DFT results

When Ca2SnGeSi2O10 (space group P-1) is calculated with a hybrid's calculation of manganese's light (HSE06 ΔSCF on r²SCAN+U's structure, scaled to measurement), the emission energy Eem of Mn²⁺ is 2.068 eV.
We ran DFT (r2SCAN) on TiCoAs (space group Pnma) and found that its total magnetic moment per atom is 0.0 μB per atom.
We ran DFT (r2SCAN) on Hf2TiAs3 (space group P-3m1) and found that its hafnium 5d occupation number per atom is 3.0, its titanium 3d occupation number per atom is 2.9, its DOS-weighted average of E − EF over occupied Ti 3d states is -2.42 eV, its arsenic 4s occupation number per atom is 1.5, its DOS-weighted average of E − EF over occupied As 4s states is -12.20 eV and its arsenic 4p occupation number per atom is 3.9.
We ran DFT (r2SCAN) on Pd4Ga3Si (space group R3) and found that its Pd-4d N(EF) per eV per Pd atom is 0.14, its Ga-4s N(EF) per eV per Ga atom is 0.069, its Ga-4p N(EF) per eV per Ga atom is 0.15 and its Si-3p N(EF) per eV per Si atom is 0.17.
When CaB2S4 (space group Cccm) (at 300 K) is calculated with DFT (r2SCAN), the median velocity of phonons carrying heat along the worst-conducting direction is 2.4 km s⁻¹ and the median τph (heat carriers, lowest-κ direction) is 8.5 ps.
We ran GW (G0W0 from r²SCAN) on monazite-type CaSO4 and found that its calculated energy gap is 9.8 eV.
We ran DFT (r2SCAN) on a disordered solid solution of Nb3Te0.5Sb0.5 (space group Pm-3n) and found that its formation energy is -0.3 eV per atom.
When Ag2FeGeSe4 (space group Pmn21) is calculated with DFT (r2SCAN), the elastic constant C44 is 13.3 GPa, the elastic constant C55 is 12.8 GPa and the elastic constant C66 is 11.4 GPa.
When Cs2AlF5 (space group Pmn21) is calculated with DFT (r2SCAN), the avg. Bader vol. (Cs) is 34.8 Å3, the avg. Bader vol. (Al) is 3.1 Å3 and the avg. Bader vol. (F) is 15.6 Å3.
When CaPd2F8 (space group C2/m) is calculated with DFT (r2SCAN), the average partial charge on calcium by Bader partitioning is 1.72 e, the average partial charge on palladium by Bader partitioning is 1.63 e and the average partial charge on fluorine by Bader partitioning is -0.62 e.
We ran DFT (r2SCAN) on Nb5Si3(101) surface (space group I4/mcm) (terminated by half a plane of Nb over Si) and found that its work function Φ is 4.0 eV.
We ran DFT (r2SCAN) on the (001) surface of Zr2GaBi2Sb (space group P-4m2) and found that its work function Φ is 4.5 eV.
We ran r²SCAN+U on ZnVF6 (space group C2/m) and found that its Zn-site Vzz is -1.65 ×10²¹ V/m², its Zn-site field-gradient asymmetry parameter is 0.15, its magnitude of the Zn quadrupole coupling constant is 4.87 MHz, its highest Zn NQR frequency is 1.45 MHz, its V-site Vzz is 11.0 ×10²¹ V/m² and its V-site field-gradient asymmetry parameter is 0.16.
We ran r²SCAN+U on BaCoO2(01-11) surface (space group P3121) (terminated by half a plane of Co over O, from the bulk band edges) and found that its surface electron affinity (EA) is 1.9 eV.
When Ga2AlN3 (space group I-4m2) (under uniaxial strain of +1.6% in the [110] direction, other dimensions fixed) is calculated with DFT-PBEsol, the strain-induced change in total energy is 2.337 meV atom⁻¹ and the uniaxial stress (tension positive) is 4.411 GPa.
We ran DFT (r2SCAN) on PtIn6Ge2O9 (space group Fm-3m) and found that its E_hull is 0.0 meV atom⁻¹, its cohesive energy is 4.59 eV per atom, its mass per unit volume is 7.56 g/cc and its formation energy with SOC is -1.621 eV per atom.